{"compound": "MnTeCl6", "space_group": "C2/m", "method": "HSE", "largest unsigned sphere-projected magnetic moment among manganese sites [μ_B]": 4.50}
{"compound": "Rb2PbBrI3", "space_group": "Immm", "method": "GGA-PBEsol", "E_f [eV atom⁻¹]": -1.32}
{"compound": "In3NPAs", "space_group": "P3m1", "system": "pressurized to 2 GPa", "method": "HSE", "calculated energy gap [eV]": 0.00}
{"compound": "CaLaPtCu", "space_group": "Amm2", "method": "r²SCAN", "width of the energy range where the principal components of Re ε differ in sign [eV]": 0.00, "mean imaginary part of the interband dielectric function from 800 to 2500 nm": 35}
{"compound": "LaIr2SnSb", "space_group": "P4/nmm", "method": "r²SCAN", "ρλ figure of merit along the worst transport axis [×10⁻¹⁶ Ω m²]": 36.9}
{"compound": "Ca2InSbO6", "space_group": "C2/m", "method": "r²SCAN", "average QTAIM charge of Ca [e]": 1.62, "average QTAIM charge of In [e]": 2.00, "average QTAIM charge of Sb [e]": 3.07, "average QTAIM charge of O [e]": -1.39}
{"compound": "CaIn6Sn2", "space_group": "P-3m1", "method": "r²SCAN", "remark": "metallic, and in good metals electrons carry most of the heat", "ratio of bulk to shear moduli (K/G)": 5.30, "P-wave velocity V_P [km s⁻¹]": 2.84, "transverse sound velocity [km s⁻¹]": 1.10, "v_m [km s⁻¹]": 1.25, "θ_D [K]": 124, "lower limit of lattice thermal conductivity [W/m-K]": 0.31}
{"compound": "NaZn(OH)3", "space_group": "P42bc", "method": "r²SCAN", "m_h* along c [m₀]": 17}
{"compound": "SrCaGe(100) [Pnma]/MgO(100) [Fm-3m] junction", "method": "r2SCAN+rVV10", "work per unit area to separate the interface into two free surfaces [J m⁻²]": 0.42, "shortest interatomic distance across the interface [angstrom]": 2.65, "interface dipole Δ [eV]": 0.58}
{"compound": "Sr2Cu4AgSb3", "space_group": "P-4m2", "method": "r²SCAN", "mean imaginary part of the interband dielectric function from 800 to 2500 nm": 15}
{"compound": "CuAl2-type FeSn2", "system": "(001)-plane biaxial strain: -1.6%", "method": "r2SCAN+rVV10", "mean density of states in a window of roughly ±0.2 eV centred on E_F [states/eV per atom]": 0.429, "DOS spin polarization near E_F [%]": -5.89, "largest on-site spin moment [μ_B]": 2.244, "measured": "unstrained FeSn2 (C16 (CuAl2 type), I4/mcm): ordered moment = 1.64 μB (for Fe, 5 K)"}
{"compound": "η-AuSn4", "space_group": "Ccce", "system": "+0.8% uniaxial strain along [001]", "method": "r²SCAN", "lattice parameter a [angstrom]": 6.482, "b [angstrom]": 11.99, "cell length c [angstrom]": 6.585, "volumetric mass density [g/cc]": 8.719, "average nearest-neighbor distance ⟨d_NN⟩ [angstrom]": 2.892, "min. Au–1NN distance [angstrom]": 2.892, "measured": "AuSn4 (Ccce): a = 6.516 Å (298 K, Bond X-ray diffractometry, on the paper's own axes); unstrained AuSn4 (η, PtSn4 type, Aea2): density = 9.2 g/cm³"}
{"compound": "CoIrAl", "space_group": "F-43m", "system": "++− spin pattern", "method": "v2-sregTM", "magnetization M [μ_B/atom]": 0.24}
{"compound": "ordered Zr2CoAs0.5P0.5", "space_group": "Pm", "method": "r²SCAN", "D(E_F) [per eV per atom]": 0.65}
{"compound": "AgRhTeO6", "space_group": "P-31c", "method": "r²SCAN", "mean on-site interatomic force constant (IFC) for Ag [N/m]": 100, "mean on-site interatomic force constant (IFC) for Rh [N/m]": 530, "mean on-site interatomic force constant (IFC) for Te [N/m]": 520, "mean on-site interatomic force constant (IFC) for O [N/m]": 203}
{"compound": "ScRuB2", "space_group": "Pnma", "system": "(100) surface", "method": "r²SCAN", "specific surface energy [J m⁻²]": 2.70}
{"compound": "CaHBr", "space_group": "P4/nmm", "method": "r2SCAN+rVV10", "calculated direct gap E_g^dir [eV]": 4.42}
{"compound": "Sr2CdAs2", "space_group": "Cmc21", "system": "at 300 K", "method": "r2SCAN+rVV10", "phonon frequency at 50% of cumulative κ_lat (grain size 100 nm) [cm^-1]": 47, "phonon frequency at 90% of cumulative κ_lat (grain size 100 nm) [cm^-1]": 123}
{"compound": "F-43m TiPtGe(100) on P42/nmc ZrO2(001)", "method": "r2SCAN+rVV10 with HSE06 band edges", "valence-band offset (TiPtGe minus ZrO2) [eV]": 4.50, "conduction-band offset (TiPtGe minus ZrO2) [eV]": 0.314}
{"compound": "MnHfSb2", "space_group": "P-3m1", "system": "(10-10) surface, 10.3 Å film", "method": "r²SCAN", "mean density of states in a window of roughly ±0.2 eV centred on E_F [states/eV per atom]": 0.461, "DOS spin polarization near E_F [%]": 9.85, "largest on-site spin moment [μ_B]": 3.871}
{"compound": "Im-3m Li(110) on Cmc21 Si2N2O(110)", "method": "r2SCAN+rVV10", "remark": "this method failed a lab check: work of separation", "work per unit area to separate the interface into two free surfaces [J m⁻²]": 2.44}
{"compound": "C4H4O2N2", "space_group": "P-1", "system": "neutral O vacancy (VO), under O-rich conditions, 2i site with fractional coordinates 0.3, 0.56, 0.82", "method": "r2SCAN+rVV10", "unrelaxed E_form [eV]": 5.63, "change in net magnetic moment [μ_B]": 0.0}
{"compound": "SeO2", "space_group": "Cc", "method": "r2SCAN+rVV10", "average volume per atom [Å3/atom]": 15.5, "measured": "SeO2 (P42/mbc): volume = 14.58 Å³/atom (139 K, diffraction)"}
{"compound": "Mg4P6N12Se", "space_group": "I-43m", "method": "r²SCAN", "largest component of the Pockels tensor [pm/V]": 1.00, "largest product of the cubed refractive index and the Pockels coefficient [pm/V]": 7.27, "highest n³r normalized by the relative permittivity in the field direction [pm/V]": 0.97, "refractive index": 1.937}
{"compound": "HfTe", "space_group": "P-6m2", "system": "(11-20) face, slab thickness = 11.1 Å", "method": "HSEsol", "remark": "doubtful: it includes the strain energy of another functional's geometry", "specific surface energy [J m⁻²]": 1.30}
{"compound": "Zn4OS3", "space_group": "P-43m", "system": "holes", "method": "HSE06+SOC", "highest power factor normalised by the relaxation time at 300 K [×10¹⁰ W/(m K² s)]": 22, "highest power factor normalised by the relaxation time at 600 K [×10¹⁰ W/(m K² s)]": 67, "highest power factor normalised by the relaxation time at 900 K [×10¹⁰ W/(m K² s)]": 110}
{"compound": "HfAu5Al4", "space_group": "P4/mmm", "method": "GGA-PBEsol", "bulk elastic modulus [GPa]": 141}
{"compound": "Li2RuF6", "space_group": "P42/mnm", "system": "at 300 K", "method": "r²SCAN", "median mean free path Λ of thermal energy carriers [nm]": 9.1, "median speed of heat-carrying phonons [km s⁻¹]": 2.4, "median lifetime of heat-carrying phonons [ps]": 3.5}
{"compound": "ZrTi2N3", "space_group": "I4/mmm", "system": "uniaxial strain ε = -2.25% along [110]", "method": "BLYP", "mean density of states in a window of roughly ±0.2 eV centred on E_F [states/eV per atom]": 0.414, "uniaxial stress σ (positive in tension) [GPa]": -10.93}
{"compound": "VFe4Ir", "space_group": "C2/m", "method": "r²SCAN", "average volume per atom [Å3/atom]": 12.6}
{"compound": "Ba2Sr3In5Sn", "space_group": "P-6m2", "method": "r²SCAN", "ρλ figure of merit along the worst transport axis [×10⁻¹⁶ Ω m²]": 113}
{"compound": "Hf2ZrPt4Sb4", "space_group": "I-42m", "system": "at 300 K", "method": "r²SCAN", "κ_L [W/m-K]": 8.2, "κ_lat without phonon-isotope scattering [W/m-K]": 8.3, "lattice thermal conductivity at a grain size of 100 nm [W/m-K]": 4.1, "lattice thermal diffusivity α_L [mm²/s]": 4.8, "volumetric specific heat at constant volume [MJ/(m³ K)]": 1.73, "anharmonic linewidth/frequency (heat-capacity-weighted, %)": 0.48}